Simulation summary

ZrOs2 in I4/mmm, No. 139; r2SCAN; theoretical density 15.80 g/cc; cohesive energy Ec 7.15 eV atom⁻¹; N(EF) 0.906 per eV per atom
MgIn2Se4 in P-1, No. 2, gap: HSE06, wavelength: 1550, thickness: 500; r²SCAN with independent particles and HSE06's gap, at 1550 nm; sub-direct-gap refractive index n(1550 nm) 2.51; refractive-index anisotropy Δn at 1550 nm (when below the direct energy gap) 0.069
Na5F7 in R-3m, No. 166; LDA; magnetic moment per atom 0.00 Bohr magnetons per atom
monoclinic NaSbS2; r2SCAN; hole effective mass in the lightest direction 0.28 m_e; effective hole mass mh* along the direction of largest mass 0.90 m_e; hole density-of-states effective mass 0.43 m_e; energy separation between the highest and second-highest valence bands at the VBM k-point 0.84 eV; smallest energy separation to the next band among states near the valence band maximum 0.77 eV; abs(Ev↑ − Ev↓) 0.00 eV
Ca2ZnAs2 in I4/mmm; PBEsol+D3 (remark: without LO-TO splitting); top zone-centre optical mode 330 1/cm
TlOCN in Ima2, No. 46; r2SCAN; heat of formation -0.53 eV atom⁻¹
NaTlSe2 in R-3m; r2SCAN; atomic volume 25.4 Å3/atom
NaBiTi2O6 in R3, No. 146; r²SCAN+rVV10; heat of formation -2.70 eV atom⁻¹
wurtzite AlN in P63mc, at 2 GPa; PBEsol; c33 363.3 GPa; c44 112.6 GPa; polycrystalline Poisson's ratio ν (Hill average) 0.259; polycrystalline P-wave velocity 10.60 km s⁻¹; speed of sound (shear waves, polycrystal) 6.051 km s⁻¹; θD^el 918.7 K [experiment: AlN (P63mc) at ambient pressure: Poisson's ratio = 0.25 (ceramic, 298 K), transverse speed of sound = 6.4 km/s (from the single-crystal elastic constants), Debye temperature = 1150 K (298 K); AlN (hexagonal, P63mc) at ambient pressure: C44 = 118 GPa (single crystal, 298 K); AlN (wurtzite, P63mc) at ambient pressure: C33 = 390 GPa (300 K), longitudinal speed of sound = 10127 m/s]
β-GaAlO3, substitutional lead on the gallium site (PbGa), 25% Pb substitution; r2SCAN; net magnetic moment of the simulation cell (spin only) 0.975 Bohr magnetons; max. atomic spin moment ms 0.191 Bohr magnetons
Po3TeO9 in R-3; an optimally tuned hybrid with spin-orbit coupling; calculated energy gap 3.94 eV
Cl2O3 in P21, start: r²SCAN; G₀W₀@r²SCAN; minimum direct G0W0 band gap (r2SCAN starting point) 4.95 eV; smallest vertical gap minus band gap by single-shot GW on r2SCAN orbitals 0.01 eV
PbBi2Se4 in R-3m, No. 166; HSE06 with spin-orbit coupling; energy gap Eg from the HSE06 hybrid functional with spin–orbit interaction 0.22 eV; VBM spin splitting (HSE06) 0.000 meV; HSE06 Rashba coefficient αR at the VBM 0.00 eV Å; CB-edge spin splitting Δc from HSE06 0.000 meV; CBM Rashba splitting coefficient calculated with HSE06 0.00 eV Å; ΔE_valley (VBM, HSE06) 0.000 meV [experiment: band gap = 0.32 eV]
Tl2HfSe3 in C2/m, No. 12; r²SCAN+rVV10; theoretical density 8.29 g/cc; decomposition energy ΔEd (compound minus competing phases) 21 meV atom⁻¹; cohesive energy Ec 4.26 eV atom⁻¹
half-Heusler HfCoSb in F-43m; PET-OMAD; temperature derivative of pressure at constant volume and 300 K from a machine-learned interatomic potential 3.52 MPa/K
GdIr4Si in Cmmm, No. 65; r2SCAN; theoretical density 15.82 g/cc; decomposition energy ΔEd (compound minus competing phases) 75 meV atom⁻¹; cohesive energy Ec 6.84 eV atom⁻¹; N(EF) 0.48 per eV per atom
WMoSe2Te2 in Pmn2_1, No. 31, 2D sheet, N = 2 layers; PBE+D3(BJ); cleaving energy 0.61 J/m2
hexagonal InN; PBEsol; lattice constant a 3.540 angstrom; unit-cell parameter c 5.721 angstrom; theoretical density 6.889 g/cc; average nearest-neighbor distance 2.159 angstrom; distance from indium to the closest atom in its first coordination shell 2.159 angstrom; distance from In to its farthest first-shell neighbor 2.167 angstrom [experiment: a = 3.533, c = 5.693 Å (300 K), density = 6.89 g/cm³ (298 K, Archimedean displacement)]
HfOS in P213; r²SCAN+rVV10; atomic volume 15.1 Å3/atom
wurtzite MgSe in P63mc, +2% biaxial strain in the (0001) plane, other dimensions held; PBE0@PBE; calculated energy gap 3.99 eV [experiment: unstrained MgSe (zincblende, F-43m): band gap = 4.0 eV]
V2Co10PdPt3 in Pmm2; r2SCAN; theoretical density 11.76 g/cc; cohesive energy Ec 5.03 eV atom⁻¹; N(EF) 0.46 per eV per atom
WBO4 in I4_1/amd, No. 141, transition: Néel; r²SCAN linear response; Weiss temperature from linear-response exchange parameters -292 K; magnon bandwidth from linear-response theory 160 meV; spin-wave velocity vsw from linear-response theory 45.1 km s⁻¹
Cs2MnMoF6 in P2/c, No. 13; r²SCAN+U; theoretical density 4.36 g/cc; decomposition energy ΔEd (compound minus competing phases) 172 meV atom⁻¹
PbPoF6 in R-3, No. 148; r²SCAN+rVV10; theoretical density 6.08 g/cc; decomposition energy ΔEd (compound minus competing phases) 119 meV atom⁻¹; cohesive energy Ec 3.75 eV atom⁻¹
ThIn in Cmcm; r2SCAN; heat of formation -0.39 eV atom⁻¹
MgInGaSe4 in I-4; DD-r²SCANH with spin-orbit coupling; calculated energy gap 2.84 eV
ZnSeO3 in Pnma, No. 62; HSE06; atomic volume 11.6 Å3/atom [experiment: ZnSeO3 (Pbca): volume = 13.40 Å³/atom (diffraction)]
D022 NbAl3 in I4/mmm, No. 139; PBEsol; bulk modulus B 134 GPa
LaRh3Co3Sn4 in P-6m2, No. 187; PBE; atomic volume 18.0 Å3/atom
otavite (CdCO3) in R-3c, No. 167, +1.5% [0001] uniaxial strain; PET-OMAD-S (machine-learned potential); atomic volume 11.5 Å3/atom [experiment: unstrained CdCO3 (R-3c): volume = 11.39 Å³/atom (diffraction)]
rock-salt SrS in Fm-3m, +2.4% uniaxial strain along [111]; LDA; calculated energy gap 2.12 eV [experiment: unstrained SrS (face-centred cubic, Fm-3m): band gap = 4.3 eV]
Ag2WS4 in I-42m, No. 121; r2SCAN; theoretical density 4.91 g/cc; cohesive energy Ec 4.03 eV atom⁻¹